DFT results

Calculations on Mg2Sb2O5 (space group #15) with PBE yield a calculated VBM–CBM gap of 3.70 eV.
With HSE06, we obtain for Sr2NF (space group #227) a calculated VBM–CBM gap of 2.45 eV.
Calculations on ordered AlP0.5Sb0.5 (space group #156) (biaxial ε∥ = -3%, (0001) plane) with HSE06 yield a calculated VBM–CBM gap of 0.73 eV.
With r²SCAN, we obtain for GaCsSI2 (space group #2) a calculated VBM–CBM gap of 3.39 eV.
Calculations on Pb3O4 (space group Pbam) with HSE06 yield a calculated VBM–CBM gap of 1.87 eV. When Pb3O4 (P42/mbc) is measured, the band gap is 2.1 eV (powder, optical).
With HSE06, we obtain for SiOSe (space group #14) a calculated VBM–CBM gap of 4.37 eV.
With r2SCANh, we obtain for SrKSb (space group #62) a calculated VBM–CBM gap of 2.32 eV.
Calculations on rocksalt AlN with PBE yield a calculated VBM–CBM gap of 4.54 eV. As measured, AlN (wurtzite, P63mc) has a band gap of 6.28 eV (300 K).
With r²SCAN, we obtain for GaAg2Sc (space group #225) a calculated VBM–CBM gap of 0.00 eV.
Calculations on NbNa3O4 (space group #42) with HSE06 yield a calculated VBM–CBM gap of 5.59 eV.
With r²SCAN, we obtain for calcite-type AlBO3 (space group R-3c) a calculated VBM–CBM gap of 6.82 eV.
Calculations on B2 PdCa with r²SCAN yield a calculated VBM–CBM gap of 0.00 eV.
Calculations on Be5P4N10 (space group #81) with PBE yield a calculated VBM–CBM gap of 3.39 eV.
With GLLB-SC, we obtain for LiYSe2 (space group R-3m) a calculated VBM–CBM gap of 2.87 eV.
Calculations on 2H-AgInO2 (space group P63/mmc) with MS2 yield a calculated VBM–CBM gap of 0.32 eV. In the lab, AgInO2 (3-layer polytype, R-3m) shows a band gap of 2.1 eV (powder, diffuse reflectance).
With PBE, we obtain for Hf2Au (space group I4/mmm) a calculated VBM–CBM gap of 0.00 eV.